Benchmark for cubic Laves phase LaAl2 (Fd-3m)

C11: calculated: vdW-DF-cx 145.4 GPa; PBE0 152 GPa; r2SCAN+rVV10 150 GPa; B3LYP 133 GPa; HSE06 151 GPa; MS2 150 GPa; LDA 149.2 GPa; PBE 138.2 GPa; vdW-DF 119.2 GPa; r²SCAN 147.3 GPa; PET-OMAD-S (machine-learned potential) 122.2 GPa; CHGNet 0.3.0 (machine-learned potential) 83.14 GPa; PBEsol 146.5 GPa; SevenNet-l3i5 (machine-learned potential) 100.6 GPa | experiment: 144 GPa
Debye temperature: calculated: vdW-DF 345.6 K; vdW-DF-cx 368.4 K; PBEsol 370.6 K; CHGNet 0.3.0 (machine-learned potential) 188.6 K; PBE 366 K; HISS 385.9 K; PET-OMAD-S (machine-learned potential) 301.1 K; SevenNet-l3i5 (machine-learned potential) 211.2 K; SevenNet-0 (machine-learned potential) 210.6 K; LDA 373.1 K; PET-OMat-S (machine-learned potential) 368.2 K; r²SCAN 375.5 K | experiment: 374 K (cubic Laves); 331 K (calorimetric); 352 K (calorimetric, low-temperature heat capacity)
Band gap: calculated: RPBE 0.00 eV; PBEsol+D3(BJ)+SOC 0.00 eV; r2SCAN+rVV10 0.00 eV; vdW-DF 0.00 eV; SCAN 0.00 eV; revPBE 0.00 eV; PBE 0.00 eV; PBEsol 0.00 eV; vdW-DF2 0.00 eV; HSE06 0.00 eV; r²SCAN 0.00 eV; LAK 0.00 eV; LDA 0.00 eV; BEEF-vdW 0.00 eV | experiment: 0 eV (a metal, no gap)
Lattice constant a: calculated: revTPSS 8.078 Å; LDA 7.992 Å; PBE 8.145 Å; vdW-DF3-opt2 8.091 Å; PBEsol 8.06 Å; r2SCANh 8.126 Å; r2SCAN+D4 8.106 Å; HSE06 8.134 Å; SCAN 8.112 Å; rev-vdW-DF2 8.104 Å; LAK 8.193 Å; r²SCAN 8.131 Å; revPBE+D3 7.997 Å; PBE0 8.134 Å | experiment: 8.13 Å (MgCu2 type); 8.149 Å (powder XRD)
Melting point: calculated: r²SCAN 1627 K; PBEsol 1668 K | experiment: 1405 °C, or 1678 K; 1697 K; 1695 K
Heat capacity at 300 K: calculated: PBEsol 72.15 J/(K mol LaAl2); first-order quasi-harmonic phonons in HSE06 (with r2SCAN's k-mesh correction) 72 J/(K mol LaAl2); PET-OMAD-S (machine-learned potential) 71.85 J/(K mol LaAl2); r2SCAN+rVV10, quasi-harmonic to first order, at constant pressure, with the electrons' part, if any 72 J/(K mol LaAl2); r2SCAN, quasi-harmonic to first order, at constant pressure, with the electrons' part, if any 72.3 J/(K mol LaAl2) | experiment: 73.71 J/(mol K) (heat capacity, 298 K)